DFT results

When SrPdAuSi₂ (space group I-4m2) is calculated with r2SCAN meta-GGA, the calculated band gap including spin-orbit coupling is 0.00 eV.

We ran r2SCAN meta-GGA on Ra₂LuNbO₆ (space group Fm-3m) and found that its electron density-of-states effective mass is 3.4 m_0, its NC (300 K) is 1.6e+20 cm^-3, its energy distance from the lowest conduction band to the next is 0.00 eV, its mh* is 2.1 m_0, its mh* (DOS) is 6.2 m_0 and its hole effective density of states (Nv) at 300 K is 3.9e+20 cm^-3.

In experiments on HgS (P3221), the volume is 23.55 Å³/atom (diffraction). When cinnabar (HgS) (space group P3221) is calculated with HSE06+D3, the volume per atom is 25.4 Å3/atom.

When HgAlSbTe (space group R3m) is calculated with HSE06 hybrid DFT, the calculated minimum vertical gap between the valence and conduction bands is 0.96 eV and the calculated band gap including spin-orbit coupling is 0.68 eV.

When iron diindium tetraselenide (FeIn₂Se₄) (space group I-42m) is calculated with r2SCAN+rVV10, the average second-order on-site IFC of Fe atoms is 118 N/m, the average second-order on-site IFC of In atoms is 139 N/m and the average second-order on-site IFC of Se atoms is 118 N/m.

When p-type carriers in MgHfPt₂Sb₂ (space group I-42d) is calculated with r2SCAN + spin-orbit coupling (remark: The undoped crystal's own electrons and holes change the coefficient by 10 μV/K or more up to 10¹⁹ per cm³ at 300 K, up to 10¹⁹ at 600 K and up to 10²⁰ at 900 K, and the second set's often at heavier doping and lower temperature too. Those values hang on the gap, and on giving electrons and holes the same relaxation time. HSE06 gives these bands a gap of 0.07 eV), the S at carrier concentration 1e+18 cm⁻³ and T = 600 K is 19 μV/K, the S at carrier concentration 1e+19 cm⁻³ and T = 600 K is 128 μV/K, the S at carrier concentration 1e+20 cm⁻³ and T = 600 K is 144 μV/K and the S at carrier concentration 1e+21 cm⁻³ and T = 600 K is 59 μV/K.

We ran r2SCAN meta-GGA on the (1 1 1) surface of B2 ScPt (space group Pm-3m) (top layer half a plane of Sc, then Pt) and found that its outward displacement of the outermost Sc atoms relative to the slab centre is -0.18 Å.

We ran r2SCAN+rVV10 on amorphous (Al₂O₃)₀.₃₃₃(HfO₂)₀.₆₆₇ (remark: a learned potential made the glass) and found that its harmonic vibrational heat capacity per unit mass at 500 K is 0.454 J/g·K and its harmonic vibrational heat capacity per unit mass at 600 K is 0.473 J/g·K.

We ran r2SCAN+rVV10 on a vertical WTeS/MgPSe₃ heterostructure of monolayers and found that its interlayer adhesion energy is 14.91 meV/Å^2, its vertical distance between the layers is 3.51 Å and its interlayer dipole step is 0.08 eV.

We ran r2SCAN + spin-orbit coupling on p-type carriers in RhTaO₄ (space group I4₁md) (remark: The undoped crystal's own electrons and holes change the coefficient by 10 μV/K or more up to 10¹⁸ per cm³ at 900 K, and the second set's often at heavier doping and lower temperature too. Those values hang on the gap, and on giving electrons and holes the same relaxation time. r2SCAN usually makes a gap too narrow. HSE06 gives these bands a gap of 2.72 eV) and found that its S at carrier concentration 1e+18 cm⁻³ and T = 600 K is 702 μV/K, its S at carrier concentration 1e+19 cm⁻³ and T = 600 K is 504 μV/K, its S at carrier concentration 1e+20 cm⁻³ and T = 600 K is 308 μV/K and its S at carrier concentration 1e+21 cm⁻³ and T = 600 K is 130 μV/K.

When Sc₆Cu₁₆Al₇ (space group Fm-3m) is calculated with r2SCAN meta-GGA, the Sc 3d contribution to N(EF) in states per eV per Sc atom is 0.78, the Cu 3d contribution to N(EF) in states per eV per Cu atom is 0.10 and the Al 3p contribution to N(EF) in states per eV per Al atom is 0.45.

When Co₅Ni₇ (space group Cmmm) is calculated with r2SCAN meta-GGA, the plasma energy is 6.31 eV, the root-mean-square Fermi velocity is 4.55 ×10⁵ m/s, the ρ0λ product is 7.99 ×10⁻¹⁶ Ω m², the ωp,min is 6.17 eV, the largest intraband plasma frequency is 6.56 eV and the ρλ product along the best axis is 6.53 ×10⁻¹⁶ Ω m².

When LaAuS2 (space group C2/m) is calculated with r2SCAN+rVV10, the electron density-of-states effective mass is 0.64 m_0, the NC (300 K) is 1.3e+19 cm^-3, the energy distance from the lowest conduction band to the next is 1.44 eV, the mh* is 1.1 m_0, the mh* (DOS) is 2.0 m_0 and the hole effective density of states (Nv) at 300 K is 7.2e+19 cm^-3.

When MgZn₂As₂ (space group P-3m1) is calculated with DFT (PBEsol), the compression modulus is 68 GPa.

When a Sr interstitial in strontium hexafluorozirconate (SrZrF₆) (space group Cmme) is calculated with r2SCAN with HSE06 band edges (remark: further charges may be stable), the zero-phonon line (ZPL) for hole capture at q = +1 is 6.90 eV, the E_rel (h⁺ capture at q = +1) is 1.80 eV, the average phonon energy for hole capture in charge state +1 is 48 meV, the classical energy barrier for hole capture by multiphonon emission at charge +1 is 3.60 eV, the emission peak energy for radiative hole capture in charge state +1 is 5.09 eV and the emission linewidth at 300 K for hole capture by the +1 charge state is 0.81 eV.

When amorphous Si90Mg10 oxide is calculated with r2SCAN meta-GGA (remark: a learned potential made the glass), the static dielectric constant is 4.457.